DFT-r2SCAN predicts that Sr3Sc2Ge3O12 garnet has a calculated lowest direct bandgap of 4.04 eV.
DFT-HSE06 gives Bi1 Cu1 S2 [P3m1] a calculated lowest direct bandgap of 1.04 eV and a bandgap calculated with spin–orbit coupling (SOC) of 0.47 eV. When Bi1 Cu1 S2 (Pnma) is measured, the band gap is 1.65 eV and the band gap is 1.65 eV (approximate value).
DFT-HSE06 gives Ge2 Li4 Mg1 N6 Sr2 [C2/m] a calculated lowest direct bandgap of 3.73 eV.
DFT-HSE06 predicts that BaGa2Br6 [R3] has a calculated lowest direct bandgap of 4.21 eV and a bandgap calculated with spin–orbit coupling (SOC) of 4.18 eV.
revTPSS gives F3 In1 [R-3c] a calculated lowest direct bandgap of 4.43 eV. In experiments on F3 In1 (R-3c), the band gap is 8.2 eV.
G0W0 from r2SCAN predicts that monazite-type SrSeO4 (at the r²SCAN equilibrium geometry) has a calculated lowest direct bandgap of 7.43 eV.
DFT-HSE06 gives LuAl4C3N [P3m1] a calculated lowest direct bandgap of 2.13 eV.
DFT-HSE06 gives Cd1 Ce2 N2 Te2 [P4_2/nmc] a calculated lowest direct bandgap of 1.31 eV, a bandgap calculated with spin–orbit coupling (SOC) of 0.99 eV and a calculated smallest same-k valence-to-conduction gap with SOC of 0.99 eV.
DFT-HSE06 predicts that F6 Fe1 Sn2 [P2_1/c] has a calculated lowest direct bandgap of 3.52 eV and a bandgap calculated with spin–orbit coupling (SOC) of 3.49 eV.
DFT-HSE06 gives Co1 Ge1 Ta1 [F-43m] a calculated lowest direct bandgap of 2.29 eV, a bandgap calculated with spin–orbit coupling (SOC) of 1.71 eV and a calculated smallest same-k valence-to-conduction gap with SOC of 2.06 eV.
DFT-HSE06 predicts that Ge3 Mg2 O8 [C2/m] has a calculated lowest direct bandgap of 5.66 eV, a bandgap calculated with spin–orbit coupling (SOC) of 5.37 eV, a ρ_calc of 4.88 g/cc and a formation energy ΔE_cp relative to the most competing phases of 31 meV/atom.
DFT-HSE06 gives Tl2VCl5F [I4mm] a calculated lowest direct bandgap of 2.18 eV and a bandgap calculated with spin–orbit coupling (SOC) of 1.98 eV.
r2SCAN+rVV10 gives Ba3 Pt1 Sb2 [Pnma] a calculated lowest direct bandgap of 0.29 eV and a bandgap calculated with spin–orbit coupling (SOC) of 0.27 eV.
DFT-HSE06 predicts that Ag1 Cd1 Ga1 Te3 [Cc] has a calculated lowest direct bandgap of 1.11 eV.
DFT-HSE06 predicts that Cd1 Cu2 Ge1 Se4 [Pmn2_1] has a calculated lowest direct bandgap of 0.94 eV, a bandgap calculated with spin–orbit coupling (SOC) of 0.87 eV and a calculated smallest same-k valence-to-conduction gap with SOC of 0.87 eV. As measured, it has a band gap of 1.2 eV (orthorhombic).
DFT-HSE06 gives Gd2 Mo1 O8 Ti1 [I-4] a calculated lowest direct bandgap of 3.91 eV.
DFT-r2SCAN predicts that CaMnOSe [Pca21] has a calculated lowest direct bandgap of 2.29 eV.
DFT-HSE06 gives Ga1 Mg2 N4 P1 [Pc] a calculated lowest direct bandgap of 5.23 eV.
DFT-HSE06 gives O9 S3 Sr1 [C2] a calculated lowest direct bandgap of 4.33 eV, a ρ_calc of 2.33 g/cc and a formation energy ΔE_cp relative to the most competing phases of 4 meV/atom.
DFT-HSE06 gives Fe1 O9 P3 Rb1 [P1] a calculated lowest direct bandgap of 3.97 eV.
DFT-r2SCAN predicts that F6 Mg1 Sn1 [R-3] has a calculated lowest direct bandgap of 6.32 eV.
DFT-HSE06 predicts that RbGaVF6 [P312] has a calculated lowest direct bandgap of 3.17 eV.
r2SCAN-L gives rock-salt NaF [Fm-3m] a calculated lowest direct bandgap of 6.85 eV. Measurements on it find a band gap of 12.0 eV (rock-salt, approximate).
DFT-HSE06 gives S1 Se4 Zn5 [R3m] a calculated lowest direct bandgap of 2.46 eV and a bandgap calculated with spin–orbit coupling (SOC) of 2.32 eV. When ZnS0.2Se0.8 (P63mc) is measured, the band gap is 2.84 eV (nanostructure, UV-vis absorption edge).
DFT-HSE06 predicts that Cu3Mo2O9 [Pnma] has a calculated lowest direct bandgap of 3.47 eV.
DFT-HSE06 predicts that KNa2CeBr6 [R3] has a calculated lowest direct bandgap of 4.85 eV.
DFT-HSE06 predicts that Al2 Bi1 La1 O6 [R3] has a calculated lowest direct bandgap of 4.74 eV and a bandgap calculated with spin–orbit coupling (SOC) of 4.01 eV.
r2SCAN+rVV10 predicts that Rb2LiPBr6 [Fm-3m] has a calculated lowest direct bandgap of 2.63 eV.
DFT-HSE06 gives Mg1 O6 Sr2 Te1 [R-3m] a calculated lowest direct bandgap of 5.02 eV.
DFT-HSE06 predicts that Y10Ta4O25 [Pm] has a calculated lowest direct bandgap of 5.03 eV, a bandgap calculated with spin–orbit coupling (SOC) of 4.89 eV and a calculated smallest same-k valence-to-conduction gap with SOC of 5.00 eV.
DFT-r2SCAN gives Na2Cr3NbSe8 [P2/m] a calculated lowest direct bandgap of 0.35 eV.
DFT-r2SCAN predicts that N4 Sc2 W1 [R-3] has a calculated lowest direct bandgap of 2.64 eV.